Simulation summary

BiThO3(IO3) in P2_1/c | r²SCAN+D4 | frequency of the lowest Γ-point optical mode 41 cm-1 | highest zone-centre phonon wavenumber with the longitudinal-optical (LO) correction 787 cm-1 | smallest eigenvalue of the total (electronic + ionic) static dielectric tensor 19.41
Cr2Se2Te, sheet, two layers, turned 180°, Te over Cr | LDA+U | max. atomic spin moment ms 3.262 μB
cubic caesium antimonide | diffusion Monte Carlo on cohesion (with LDA's fixed nodes) | diffusion Monte Carlo cohesive energy 1.73 eV atom⁻¹
MnP (manganese phosphide) in P6_3/mmc | r2SCAN meta-GGA | largest site-resolved magnetic moment 3.02 μB | spontaneous magnetization 0.00 T | absolute spin polarisation at the Fermi level 0.0 % | ferromagnetic stabilization energy relative to the lowest competing magnetic order -36.6 meV per magnetic atom; vs measured: MnP (Pnma): ordered moment 1.29 μB (for Mn), saturation moment per atom 0.6 μB
Zr6FeIn2 in P-62m | DFT (PBE) | mass density 7.10 g/cc | energy relative to the most stable decomposition products 24 meV atom⁻¹ | cohesive energy 5.43 eV atom⁻¹ | density of states at the Fermi level 1.41 per eV per atom
InThTe in P4/nmm | DFT (PBEsol) | smallest principal value of the phonon-limited resistivity tensor at 300 K 18.64 μΩ cm | ratio of the largest to the smallest principal resistivity 1.29 | ρph(77 K) from Ziman's resistivity formula 4.17 μΩ cm | phonon-limited TCR at 300 K 0.34 % per K | electron momentum relaxation time at 300 K (Drude model) 12.3 fs | PBEsol plasma energy 4.44 eV
LaIn2 in P6_3/mmc, on the lattice of SrIn2 | DFT-LDA | density of states within about 0.2 eV of the Fermi energy 0.627 states/eV per atom
RhPd8As in C2/m | DFT (PBE) | mass density 11.17 g/cc | density of states at the Fermi level 1.41 per eV per atom
HgCl2 (mercury dichloride) in Pnma | rev-vdW-DF2 | formation enthalpy -0.73 eV atom⁻¹; vs measured: formation enthalpy -55 kcal/mol, or -0.795 eV/atom (HgCl2 type, 298 K)
C (carbon) in R-3m | DFT-LDA | average volume per atom 8.8 Å^3/atom; vs measured: C (Fd-3m): volume 5.67 Å³/atom (293 K, diffraction)
Cs2GeH6 in Fm-3m | DFT (PBEsol) | minimum optical phonon frequency ω_min at the Γ point (imaginary modes negative) 69.74 cm-1 | direction-averaged optical dielectric constant 3.593 | static refractive index n(0) averaged over directions 1.896 | Δn (ne − no) 0.000
Cs2SnSe3 in C2/m | r²SCAN+rVV10 | formation enthalpy -1.11 eV atom⁻¹